First-principles data

ZrPdF₆ in P3̄1c by r²SCAN → mean Bader charge (Pd) 1.41 e, mean Bader charge (Zr) 2.89 e, mean Bader charge (F) -0.72 e
Li₂WP₂O₈ in P2₁/c by r²SCAN+U → electrons per atom (filled shells, W 5d) 3.5, band centre from the valence band top (filled shells, W 5d) -3.76 eV, electrons per atom (filled shells, P 3p) 1.0, band centre from the valence band top (filled shells, P 3p) -6.41 eV, electrons per atom (filled shells, O 2p) 5.1, band centre from the valence band top (filled shells, O 2p) -4.20 eV
tetragonal magnesium orthotitanate, Oᵢ center, in the growth environment that most promotes this defect by r²SCAN with HSE06 band edges (remark: further charges may be stable) → formation energy with Fermi level at valence band top (charge +1) 1.40 eV, formation energy with Fermi level at valence band top (charge 0) 2.76 eV, formation energy with Fermi level at valence band top (charge -1) 6.41 eV, formation energy with Fermi level at valence band top (charge -2) 9.91 eV
stannite CZTS, +3% axial strain in the [100] direction by PET-OMat-S (machine-learned potential) → volume 20.5 Å³ per atom; vs experimental value: unstrained Cu2ZnSnS4 (I-4): volume = 20.02 Å³/atom (293 K, diffraction)
IrRh₅Sc₂ in Pbam by r²SCAN → states at the Fermi level per eV per atom of its element (Sc 3d) 0.42, states at the Fermi level per eV per atom of its element (Rh 4d) 0.81, states at the Fermi level per eV per atom of its element (Ir 5d) 0.97
Ga4Bi in Imma by r²SCAN → width of hyperbolic range 0.00 eV, mean interband ε2 from 800 to 2500 nm 102
Pt₂Zr₃Sc in Pmc2₁ by r²SCAN → field gradient Vzz (Sc) -2.19 ×10²¹ V/m², field gradient's asymmetry (Sc) 0.00, quadrupole coupling size (Sc) 11.7 MHz, highest NQR line (Sc) 2.50 MHz
FeMgP₂O₇ in P1̄ by r²SCAN+U shifted to the HSE06 gap → onset of direct absorption at 1 per μm 5.57 eV, calculated onset above band gap 1.25 eV, onset of direct absorption at 10 per μm 6.71 eV, direct absorption at 589 nm 0.00 per μm, efficiency of an ideal solar cell 0.5 μm thick by direct absorption 0.0 %
Fe₄Tm₃Ge₄ in Immm by PBEsol+DMFT at 600 K with a fixed double counting (remark: 4f levels left out) → magnetic ions' share of the states at the poorer edge of the gap by DMFT, taken as 0 if there is no gap or a wide band sets it 0.00 %
InAlSb (In fraction 0.3125)/In₀.₂₅Al₀.₄₃₇₅Ga₀.₃₁₂₅As₀.₀₆₂₅Sb₀.₉₃₇₅ heterojunction on In₀.₆₂₅Al₀.₃₇₅Sb(001) by HSE06+SOC → electron barrier from the first layer into the second -0.397 eV, hole barrier from the first layer into the second -0.139 eV, calculated first layer's gap 1.13 eV, calculated second layer's gap 0.597 eV
Ni₄Ti₃Sc in R3̄m by r²SCAN → absorption of a small sphere in water (400 to 700 nm) 13 μm²/μm³, absorption of a small sphere in water (700 to 1350 nm) 6.1 μm²/μm³
WCuO₃F₂(0 1 0) slab in P2₁/m, a half layer of Cu termination above OF by r²SCAN → outer atoms move out from slab middle (Cu) -1.53 Å
La3CuO6 in P2/m, (110) surface, ending in O over O and LaO, from the bulk band edges by r²SCAN → surface electron affinity 4.43 eV
SrMoO₄ (strontium molybdate) in R3̄m by r²SCAN → volume 12.1 Å³ per atom; vs experimental value: SrMoO4 (I41/a): volume = 14.64 Å³/atom (298 K, diffraction)
melt-quenched amorphous SiN:H (46 at.% Si, 46 at.% N and 8 at.% H, mass density 2.984 g cm⁻³) by r²SCAN+rVV10 (remark: a learned potential made the glass) → Cahill-Pohl minimum thermal conductivity at 300 K 1.6 W/(m K), Cahill-Pohl minimum thermal conductivity at high temperature 2.4 W/(m K), longitudinal speed of sound 9.81 km/s, transverse speed of sound 5.63 km/s
Ag₂Au₅(0 0 1) slab in C2/c, 11.2 Å slab by TM → calculated band gap 0.00 eV
Sn₂Ag₂HfSc in P3m1 by r²SCAN → elastic constant (C11) 170 GPa, elastic constant (C12) 88.1 GPa, elastic constant (C13) 58.0 GPa, elastic constant (C33) 115 GPa, elastic constant (C44) 48.3 GPa, elastic constant (C14) 1.8 GPa
Na₂Pt(OH)₆ (sodium hexahydroxyplatinate) in P3̄, holes by HSE06+SOC (remark: The holes are so heavy that they may hop rather than move in bands, which the calculation assumes) → Seebeck coefficient at 600 K (doping 1e+18 per cm³) 826 μV/K, Seebeck coefficient at 600 K (doping 1e+19 per cm³) 628 μV/K, Seebeck coefficient at 600 K (doping 1e+20 per cm³) 429 μV/K, Seebeck coefficient at 600 K (doping 1e+21 per cm³) 228 μV/K
Na₀.₅Ag₀.₅Ta₀.₅Nb₀.₅O₃/PbHf₀.₂₅Ti₀.₇₅O₃ heterojunction on PbHf₀.₂₅Ti₀.₇₅O₃(001) by a dielectric-dependent hybrid+SOC → hole barrier from the first layer into the second -0.523 eV, calculated first layer's gap 3.068 eV, calculated second layer's gap 2.509 eV
ZnBeTe2 in Cm by r²SCAN+SOC → valence spin splitting 0.00 meV, valence spin splitting coefficient α 0.22 eV Å, conduction spin splitting 14 meV
AlPt₅Ti in P4/mmm by r²SCAN → shear modulus 102 GPa, Young's modulus 265 GPa, Poisson ratio 0.30, density 16 g/cm³, hydrostatic bulk modulus 216 GPa, universal anisotropy index 0.31
Al₅Mg₃BiTe₉ in P1, gap: HSE06, wavelength: 589, thickness: 500 by r²SCAN with spin-orbit coupling, by independent particles and with the shift to HSE06's gap, at long wavelengths → long-wave refractive index by independent particles with spin-orbit coupling 2.67, long-wave birefringence by independent particles with spin-orbit coupling 0.021
IrRu₃ in Pmm2 by OFR2 → density of states within about 0.2 eV of the Fermi level 0.825 states/eV per atom, energy relative to the P63/mmc structure 8.63 meV/atom
IrSiTe₃ in R3̄ by HSE06+D3 → magnetic moment 0.00 μB per atom
Zn₃ScY₂ in P4/mmm by r²SCAN → plasma frequency 4.01 eV, rms Fermi velocity 3.87 ×10⁵ m/s, resistivity times mean free path 12.8 ×10⁻¹⁶ Ω m², lowest plasma frequency 3.48 eV, highest plasma frequency 4.25 eV, resistivity times mean free path along best axis 11.6 ×10⁻¹⁶ Ω m²
NiIrSr₂O₆(1 0 0) slab in I4/m, 5.5 Å slab by MACE-MPA-0 (machine-learned potential) → surface energy 1.05 J/m²
GaAl₃Pt₂Sr₂Si₂ in C2 by PET-OMat-S (machine-learned potential) → bulk modulus 84 GPa
Y4FeGa in P-1 by r²SCAN → log moment slope with log volume 0.78, hydrostatic bulk modulus 47.3 GPa
Ga₂Zn₅Y in Immm by r²SCAN → interband ε2 (3 eV) 23, interband ε2 (5 eV) 6.4
Ir₅RuMoTa in Pmm2 by SevenNet-0 (machine-learned potential) (remark: without LO-TO splitting) → highest zone-center phonon 179 cm⁻¹
Fe2NiPt3 in Cmmm by r²SCAN → sizes of spin moments (with spin-orbit coupling, Fe) 3.40 μB, sizes of spin moments (with spin-orbit coupling, Ni) 0.93 μB, sizes of spin moments (with spin-orbit coupling, Pt) 0.43 μB, net spin moment (with spin-orbit coupling) 8.75 μB per formula unit
LaInSn3Se5 in R3m by r²SCAN → formation energy -0.86 eV per atom